At the DFT (r2SCAN) level, Ba7Pt(BO3)6 [R-3, #148] shows a barium 5p occupation number per atom of 5.9, a normalized first moment of the occupied Ba 5p projected density of states about the VBM of -10.45 eV, a platinum 5d occupation number per atom of 7.7, a normalized first moment of the occupied Pt 5d projected density of states about the VBM of -3.07 eV, a boron 2p occupation number per atom of 1.1 and a normalized first moment of the occupied B 2p projected density of states about the VBM of -3.90 eV.
According to r2SCAN and HSE06, wurtzite MnS has a highest longitudinal piezoelectric constant e of 0.27 C/m², a maximum d33 over all directions of 6.0 pC/N, a largest shear piezoelectric strain coefficient of 8.8 pC/N, an absolute hydrostatic piezoelectric constant dh of 1.0 pC/N, a maximum g33 over all directions of 82.4 mV m/N and a largest squared thickness coupling factor of 1.1 %.
At the DFT (PBEsol) level, Zn3In2Se6 [R3, #146] (+0.75% uniaxial strain along [11-20]) shows an electron effective mass m* of 0.09 mₑ.
At the DFT (r2SCAN) level, C49-TiSi2 on ZnTe(001) shows an interface energy E_int of 0.88 J m⁻².
According to DFT (r2SCAN), a randomly substituted solid solution of Sc0.25Ta0.75B2 [P6/mmm, #191] has a mean atomic volume of 9.2 Å³ per atom.
At the DFT (r2SCAN) level, Mg3Ir5B2 [P4/mbm, #127] shows a C_abs/V of a small sphere in water (400–700 nm) of 21 μm²/μm³ and a C_abs/V of a small sphere in water (700–1350 nm) of 6.3 μm²/μm³.
According to r2SCAN+rVV10, TmOI(001) (P4/nmm) on an InGaN2(010) (Pmc2_1) [wurtzite (10-10)] substrate has a work of separation per unit area of 0.33 J m⁻², a shortest film–substrate distance of 3.30 Å and a dipole-induced potential shift at the interface of -0.66 eV.
At the G0W0@r2SCAN level, BaTe3 [P-42_1m, #113] shows a hole Fermi-surface complexity factor from one-shot GW of 3.5, a mh* (G0W0, lightest direction) of 1.67 mₑ, a maximum directional hole effective mass (G₀W₀) of 2.17 mₑ, an assured hole complexity factor (G0W0) of 1.4 and an assured hole density-of-states effective mass (G0W0) of 2.59 mₑ.
According to DFT (r2SCAN), LaIrZn [Pnma] has a density of states within about 0.4 eV of the Fermi energy of 0.505 states/eV per atom.
At the hybrid DFT (HSE06) level, Al on Ge's site next to As on Ge's site in rutile GeO2 [P42/mnm] (remark: at or just beyond a band edge in HSE06) shows a (2−/0) defect level above the top of the valence band of 3.98 eV and a (2−/0) defect level below the bottom of the conduction band of -0.24 eV.
At the DFT (r2SCAN) level, ScCo3C [Pm-3m, #221] shows a Raman scattering efficiency of the most intense mode of 0 ×10⁻⁹ per cm per sr and a Raman efficiency (total) of 0 ×10⁻⁹ per cm per sr.
At the RPBE level, the (001) surface of ScPdP [Pnma] shows an adsorption energy of intact N2 (RPBE) of -0.25 eV.
At the r2SCAN+rVV10 level, Sr4SbI5 [C2/m, #12] shows a modulus of rigidity of 10.2 GPa, an elastic modulus of 25.7 GPa, a lateral contraction ratio ν of 0.26, a ρ_calc of 4.24 g/cm³, a K of 17.2 GPa and a universal anisotropy factor AU of 1.4.
According to PET-OMat-S (machine-learned potential), SrSi2 [P63/mmc] has a θD from the mean sound velocity of 333.0 K. When SrSi2 (P4332) is measured, the Debye temperature is 380 K (polycrystal, from elastic constants, quoted from Hashimoto et al.).
At the r2SCAN+rVV10 level, Rb2IrBr2Cl4 [I4/mmm, #139] shows an average net Bader charge per Rb atom of 0.87 e, an average net Bader charge per Ir atom of 1.09 e, an average net Bader charge per Br atom of -0.37 e and an average net Bader charge per Cl atom of -0.52 e.
At the DFT (r2SCAN) level, Na3Au2Sn4 [C2/m, #12] shows a real part of the dielectric constant at a wavelength of 633 nm of 15 and an imaginary part of the dielectric constant at a wavelength of 633 nm of 22.
At the DFT (r2SCAN) level, Pd2Cu3Ag [P4/mmm, #123] shows a real part of the dielectric constant at a wavelength of 633 nm of -9.9 and an imaginary part of the dielectric constant at a wavelength of 633 nm of 16.
According to r2SCAN+rVV10, C11H19ClNNbOSi [P-1, #2] has a stiffness coefficient c24 of 0.1 GPa, a stiffness coefficient c25 of -0.7 GPa, a stiffness coefficient c26 of 1.3 GPa, a stiffness coefficient c34 of 1.3 GPa, a stiffness coefficient c35 of -0.1 GPa and a stiffness coefficient c36 of 0.1 GPa.
According to DFT (r2SCAN), Ba4PdO6 [R-3c] (at 600 K) has a percentage ratio of third-order to harmonic forces under classical thermal sampling of 24, a four-phonon share of heat-carrying phonon scattering in per cent of 10 and a tunnelling contribution as a percentage of thermal conductivity of 25.
According to DFT (r2SCAN), Na2CaHfSe4 [P2/m, #10] has a b-axis electron effective mass of 0.24 mₑ, a me* along [101] of 1.2 mₑ and a me* along [10−1] of 13 mₑ.
According to r2SCAN with HSE06 band edges, Sr vacancy in Sr6ZrO8 [Fm-3m] has a number of unpaired electrons in the +1 charge state of 1, a number of unpaired electrons in the 0 charge state of 0.00, a number of unpaired electrons in the -1 charge state of 1 and a number of unpaired electrons in the -2 charge state of 0.00.
According to r2SCAN+rVV10, MoAu3P2 [P-6m2] has a ρ_calc of 12.12 g/cm³, an energy relative to the most stable decomposition products of 140 meV per atom, a cohesive energy (E_coh) of 4.24 eV/atom and a density of states at the Fermi energy of 0.42 per eV per atom.
At the r2SCAN+rVV10 level, the 121Sb Mössbauer resonance in SrSb2 [Pnma, #62] shows a ⟨δ⟩ relative to InSb of -0.94 mm/s.
At the r2SCAN+rVV10 level, amorphous Hf20.9Al12.8Zr1.8O64.5 (remark: a learned potential made the glass) shows a volumetric mass density of 7.456 g/cm³, a Young's modulus E of 160.095 GPa, a mean cation coordination number of 5.838, an average bond length of 2.028 Å and an energy of formation from the elements of -3.547 eV/atom.